Simulation summary

AlTi2O5 in Cmcm, #63
functional: PBEsol+U
remark: without LO-TO splitting
highest-frequency Γ mode without LO–TO splitting: 780 cm⁻¹

W3MoO12 in I4mm, #107
functional: PET-MAD-S 1.6 (machine-learned potential)
remark: without LO-TO splitting
highest-frequency Γ mode without LO–TO splitting: 1026 cm⁻¹

orthorhombic BTO
functional: r2SCAN
remark: has imaginary modes; without LO-TO splitting
highest-frequency Γ mode without LO–TO splitting: 545 cm⁻¹
lab value: highest zone-centre phonon = 532 cm⁻¹ (Raman scattering)

CaYAl3O7 in P21
functional: r2SCAN
remark: without LO-TO splitting
highest-frequency Γ mode without LO–TO splitting: 926 cm⁻¹